Simulation summary

Experiment gives V (Im-3m) a linear thermal expansion coefficient of 8.3 10⁻⁶/K (286 to 373 K), a Grüneisen parameter of 1.29 (at normal volume (V/V0 = 1)), a heat capacity of 24.7 J/(mol K) (293 K) and a standard entropy of 7.05 cal/(mol K) (bcc, 298 K). When vanadium (V) (space group Im-3m) (starting from a body-centered cubic lattice) is calculated with DFT (r2SCAN), the directionally averaged linear coefficient of thermal expansion (CTE) at room temperature is 8.101 ppm/K, the macroscopic Grüneisen parameter at room temperature is 1.553, the Cp(300 K) is 24.65 J/(mol K) and the entropy at 298.15 K is 30.64 J/(mol K). Experimentally, HfSiO4 (I41/amd) has a linear thermal expansion coefficient of 3.6 10⁻⁶/K (298 to 1573 K, XRD). We ran DFT (r2SCAN) on zircon-type hafnium silicate (HfSiO4) and found that its directionally averaged linear coefficient of thermal expansion (CTE) at room temperature is 2.879 ppm/K, its macroscopic Grüneisen parameter at room temperature is 0.812, its Cp(300 K) is 99.42 J/(mol K) and its entropy at 298.15 K is 88.38 J/(mol K). We ran PET-OMAD-S (machine-learned potential) on GaBP2 (space group Cm) and found that its directionally averaged linear coefficient of thermal expansion (CTE) at room temperature is 3.769 ppm/K, its macroscopic Grüneisen parameter at room temperature is 0.619, its Cp(300 K) is 76.60 J/(mol K) and its entropy at 298.15 K is 75.32 J/(mol K). When CrNb (space group Pm-3m) is calculated with DFT (r2SCAN), the directionally averaged linear coefficient of thermal expansion (CTE) at room temperature is 6.856 ppm/K, the macroscopic Grüneisen parameter at room temperature is 1.679, the Cp(300 K) is 47.56 J/(mol K) and the entropy at 298.15 K is 56.28 J/(mol K). When LiNbO3 (R3c) is measured, the linear thermal expansion coefficient is 11.1 10⁻⁶/K (polycrystal, 293 K), the heat capacity is 95.7 J/(mol K) (300 K) and the standard entropy is 85.4 J/(mol K) (hexagonal, 298 K). When ferroelectric lithium niobate (LiNbO3) is calculated with PET-OMAD-S (machine-learned potential), the directionally averaged linear coefficient of thermal expansion (CTE) at room temperature is 11.03 ppm/K, the macroscopic Grüneisen parameter at room temperature is 1.208, the Cp(300 K) is 97.05 J/(mol K) and the entropy at 298.15 K is 88.85 J/(mol K). We ran DFT (r2SCAN) on pyrite-type osmium diselenide (OsSe2) and found that its directionally averaged linear coefficient of thermal expansion (CTE) at room temperature is 6.557 ppm/K, its macroscopic Grüneisen parameter at room temperature is 1.591, its Cp(300 K) is 69.78 J/(mol K) and its entropy at 298.15 K is 84.66 J/(mol K). When LaZn (space group Pm-3m) is calculated with DFT (PBEsol), the directionally averaged linear coefficient of thermal expansion (CTE) at room temperature is 11.46 ppm/K, the macroscopic Grüneisen parameter at room temperature is 1.100, the Cp(300 K) is 50.96 J/(mol K) and the entropy at 298.15 K is 96.00 J/(mol K). When A15 Mo3Sn (space group Pm-3n) is calculated with DFT (r2SCAN), the directionally averaged linear coefficient of thermal expansion (CTE) at room temperature is 6.485 ppm/K, the macroscopic Grüneisen parameter at room temperature is 1.890, the Cp(300 K) is 95.88 J/(mol K) and the entropy at 298.15 K is 122.20 J/(mol K). When PdAl2 (space group Fm-3m) is calculated with DFT (PBEsol), the directionally averaged linear coefficient of thermal expansion (CTE) at room temperature is 9.635 ppm/K, the macroscopic Grüneisen parameter at room temperature is 1.537, the Cp(300 K) is 70.02 J/(mol K) and the entropy at 298.15 K is 86.25 J/(mol K). We ran DFT (r2SCAN) on A15 Cr3Pt and found that its directionally averaged linear coefficient of thermal expansion (CTE) at room temperature is 8.327 ppm/K, its macroscopic Grüneisen parameter at room temperature is 2.196, its Cp(300 K) is 97.96 J/(mol K) and its entropy at 298.15 K is 124.84 J/(mol K). We ran DFT (r2SCAN) on IrRu (space group Pmma) and found that its directionally averaged linear coefficient of thermal expansion (CTE) at room temperature is 6.116 ppm/K, its macroscopic Grüneisen parameter at room temperature is 2.306, its Cp(300 K) is 48.82 J/(mol K) and its entropy at 298.15 K is 63.42 J/(mol K). When magnesium germanium nitride (MgGeN2) (space group I-42d) is calculated with PET-OMAD-S (machine-learned potential), the directionally averaged linear coefficient of thermal expansion (CTE) at room temperature is 4.171 ppm/K, the macroscopic Grüneisen parameter at room temperature is 0.766, the Cp(300 K) is 69.92 J/(mol K) and the entropy at 298.15 K is 59.80 J/(mol K). We ran DFT (r2SCAN) on Ti3GaN4 (space group Pm-3m) and found that its directionally averaged linear coefficient of thermal expansion (CTE) at room temperature is 8.283 ppm/K, its macroscopic Grüneisen parameter at room temperature is 1.971, its Cp(300 K) is 157.44 J/(mol K) and its entropy at 298.15 K is 141.12 J/(mol K). We ran PET-OMAD-S (machine-learned potential) on BaSr2Si6 (space group R-3) and found that its directionally averaged linear coefficient of thermal expansion (CTE) at room temperature is 12.62 ppm/K, its macroscopic Grüneisen parameter at room temperature is 1.220, its Cp(300 K) is 206.10 J/(mol K) and its entropy at 298.15 K is 273.06 J/(mol K). Experiment gives YAsO4 (I41/amd) a heat capacity of 120.75 J/(mol K) (single crystal, 298.15 K). When zircon-type YAsO4 (space group I41/amd) is calculated with DFT (r2SCAN), the directionally averaged linear coefficient of thermal expansion (CTE) at room temperature is 3.901 ppm/K, the macroscopic Grüneisen parameter at room temperature is 0.700, the Cp(300 K) is 109.86 J/(mol K) and the entropy at 298.15 K is 111.12 J/(mol K). When MgBeO2 (space group Cm) is calculated with PET-OMAD-S (machine-learned potential), the directionally averaged linear coefficient of thermal expansion (CTE) at room temperature is 9.020 ppm/K, the macroscopic Grüneisen parameter at room temperature is 1.364, the Cp(300 K) is 66.64 J/(mol K) and the entropy at 298.15 K is 48.96 J/(mol K). When ordered PtSe0.5S0.5 (space group Fmmm) is calculated with DFT (PBEsol), the directionally averaged linear coefficient of thermal expansion (CTE) at room temperature is 3.039 ppm/K, the macroscopic Grüneisen parameter at room temperature is 0.586, the Cp(300 K) is 45.16 J/(mol K) and the entropy at 298.15 K is 63.82 J/(mol K). We ran DFT (PBEsol) on YGa3O6 (space group R3) and found that its directionally averaged linear coefficient of thermal expansion (CTE) at room temperature is 7.220 ppm/K, its macroscopic Grüneisen parameter at room temperature is 1.251, its Cp(300 K) is 195.9 J/(mol K) and its entropy at 298.15 K is 188.5 J/(mol K). We ran DFT (r2SCAN) on Cu2Ga2SeS3 (space group C2) and found that its directionally averaged linear coefficient of thermal expansion (CTE) at room temperature is 8.820 ppm/K, its macroscopic Grüneisen parameter at room temperature is 1.099, its Cp(300 K) is 183.28 J/(mol K) and its entropy at 298.15 K is 248.56 J/(mol K). We ran PET-OMAD-S (machine-learned potential) on ScNi (space group R-3m) and found that its directionally averaged linear coefficient of thermal expansion (CTE) at room temperature is 13.03 ppm/K, its macroscopic Grüneisen parameter at room temperature is 1.679, its Cp(300 K) is 48.12 J/(mol K) and its entropy at 298.15 K is 68.82 J/(mol K). When LaY3P4 (space group Pm-3m) is calculated with DFT (PBEsol), the directionally averaged linear coefficient of thermal expansion (CTE) at room temperature is 9.250 ppm/K, the macroscopic Grüneisen parameter at room temperature is 1.449, the Cp(300 K) is 186.08 J/(mol K) and the entropy at 298.15 K is 233.36 J/(mol K). Measurements on Ir (Fm-3m) find a linear thermal expansion coefficient of 6.8 10⁻⁶/K (293 K), a Grüneisen parameter of 1.97, a heat capacity of 25 J/(mol K) (fcc, 298 K) and a standard entropy of 36.4 J/(mol K) (fcc, 298 K). We ran DFT (r2SCAN) on face-centered cubic iridium (Ir) and found that its directionally averaged linear coefficient of thermal expansion (CTE) at room temperature is 6.441 ppm/K, its macroscopic Grüneisen parameter at room temperature is 2.570, its Cp(300 K) is 24.92 J/(mol K) and its entropy at 298.15 K is 35.68 J/(mol K). When B2 ZrRu (space group Pm-3m) is calculated with DFT (PBEsol), the directionally averaged linear coefficient of thermal expansion (CTE) at room temperature is 6.370 ppm/K, the macroscopic Grüneisen parameter at room temperature is 1.631, the Cp(300 K) is 47.94 J/(mol K) and the entropy at 298.15 K is 63.10 J/(mol K). We ran DFT (PBEsol) on NiPdO2 (space group I4122) and found that its directionally averaged linear coefficient of thermal expansion (CTE) at room temperature is 5.487 ppm/K, its macroscopic Grüneisen parameter at room temperature is 1.058, its Cp(300 K) is 76.60 J/(mol K) and its entropy at 298.15 K is 75.08 J/(mol K).